Si2H18C6S (C2/c, 108 atoms per cell, 100 K, diffraction) was studied experimentally, and its unit cell volume equals 1126 Å³.
As measured, P4Ru (P-1, Z = 3, diffraction) is found to have a unit cell volume of 231.6 Å³.
As measured, Zn3PH3Se2O11 (P-1, 40 atoms per cell, 293 K, diffraction) is found to have a unit cell volume of 463.5 Å³.
As measured, PbTiO3 (tetragonal perovskite, P4mm, 5 atoms per cell, 293 K) is found to have a unit cell volume of 63.28 Å³.